crystal & space group & system & method & remark & result & measured \\
\hline
cubic Rb3Sb & Fm-3m & - & r²SCAN+rVV10 & - & cell volume per atom 41.8 Å³ per atom & - \\
B2 RhAl & Pm-3m & at 3 GPa & DFT-r2SCAN & - & calculated energy band gap 0.00 eV & - \\
Mg2Ni3CoO6 & C2/m & - & r²SCAN+U & - & calculated density 5.66 g/cm^3; energy above the convex hull of competing phases 6 meV/atom & - \\
AlTl$_2$KF$_6$ & Fm$\bar{3}$m & - & DFT-r2SCAN & - & magnetic moment per atom 0.00 μ_B/atom & - \\
Ni$_2$BaP$_4$ & I4/mmm & - & DFT-r2SCAN & - & calculated density 5.12 g/cm^3; energy above the convex hull of competing phases -13 meV/atom; cohesive energy 4.31 eV atom⁻¹; DOS(E$_F$) 0.37 per eV per atom & - \\
Nb$_2$S$_2$IBr & Imm2 & - & r²SCAN+rVV10 & - & magnetic moment per atom 0.00 μ_B/atom & - \\
Rb5Sc3Mo2S10 & C2/m & - & DFT-HSE06 & - & calculated energy band gap 1.91 eV & - \\
GaBP$_2$ & P$\bar{4}$m2 & - & DFT-PBEsol & - & softest optical mode frequency at q = 0 (negative if unstable) 161.9 cm-1; average lattice thermal conductivity at room temperature 79.23 W m⁻¹ K⁻¹; κ$_L$ perpendicular to c at room temperature 88.38 W m⁻¹ K⁻¹; c-axis lattice thermal conductivity at room temperature 60.92 W m⁻¹ K⁻¹; average κ$_L$ at room temperature (isotopically pure) 86.74 W m⁻¹ K⁻¹ & - \\
MoSiO$_4$ & I4$_1$/a & no spin & DFT-r2SCAN & - & cell volume per atom 9.1 Å³ per atom & - \\
Al4BAs5 & Cm & neutral Al vacancy (site 4 of 4), 30-atom cell & DFT-r2SCAN & doubtful: the moment doesn't fit the electron count, so bands are partly filled on this k-mesh & calculated energy gap between occupied and unoccupied states 0.000 eV & - \\
ZnPtF6 & R-3 & - & DFT-r2SCAN & - & E$_{ST}$ (hole) 0.64 eV; hole polaron level depth (ε$_{pol}$ − E$_{VBM}$) 1.57 eV & - \\
ZnNaF$_3$ & Pm$\bar{3}$m & - & DFT-PBE & - & softest optical mode frequency at q = 0 (negative if unstable) -86.38 cm-1; average high-frequency dielectric constant 2.250; long-wavelength index of refraction (isotropic average) 1.500; Δn (n$_e$ − n$_o$) 0.000 & ZnNaF3 (Pnma): refractive index 1.44 (powder, at 589 nm, grain immersion in white light) \\
Al$_2$CaSi$_2$O$_8$ & P$\bar{3}$c1 & - & PBE0 & - & heat of formation -3.13 eV atom⁻¹ & Al2CaSi2O8 (P-1): formation enthalpy -4227.9 kJ/mol (298 K) \\
Zn$_3$Ni$_2$ & I4/mmm & - & DFT-PBEsol & - & ρ$_{el}$-ph (T = 300 K, lowest-resistivity direction) 4.16 uOhm cm; maximum-to-minimum directional resistivity ratio 1.61; 300 K nanowire resistivity for a square cross section 8 nm on a side 14.7 uOhm cm & - \\
zincblende AlP & F$\bar{4}$3m & +1.5% biaxial strain in the (001) plane & TPSS & - & cell volume per atom 21.0 Å³ per atom & - \\
SrPd2Ag3 & Imm2 & - & DFT-r2SCAN & - & calculated density 8.81 g/cm^3; energy above the convex hull of competing phases 42 meV/atom; DOS(E$_F$) 0.24 per eV per atom & - \\
InScY$_2$N$_4$ & I4/mmm & neutral point defect V$_{\mathrm{Y}}$, 32-atom cell, from the pure elements & DFT-PBE & - & defect formation energy 8.74 eV & - \\
diamond (111) with mixed Cl/F/H termination (1/3 ML each) under +1% strain & - & - & DFT-PBEsol & - & reaction energy for surface grafting 0.841 eV per site & - \\
PtScSi$_2$ & Pnma & - & DFT-r2SCAN & - & heat of formation -0.90 eV atom⁻¹ & - \\
In$_2$Ti & I4/mmm & - & DFT-PBEsol & - & bulk resistivity × MFP, c direction 28.30 10⁻¹⁶ Ω m² & - \\
TiCaO$_3$ & R3c & - & DFT-r2SCAN & - & static dielectric constant κ 53.1 & TiCaO3 (Pnma): static permittivity 167.7 (ceramic, 298 K, at 1 MHz) \\
Sn2OIF & Cmme & - & r²SCAN+rVV10 & - & heat of formation -1.44 eV atom⁻¹ & - \\
MnFePt6 & Fm-3m & - & PET-OMat-S (machine-learned potential) & - & Hill-averaged shear modulus G$_H$ 76.26 GPa; VRH-averaged elastic modulus E 203.5 GPa; elastic tensor component C$_{11}$ 271.4 GPa; elastic tensor component C$_{12}$ 170.6 GPa; elastic tensor component C$_{44}$ 100.7 GPa & - \\
MoSeTe & R3m & two-dimensional (2D) nanosheet, 5 layers & PBE+D3(BJ) & - & cleavage energy E$_{cl}$ 0.69 J m-2 & - \\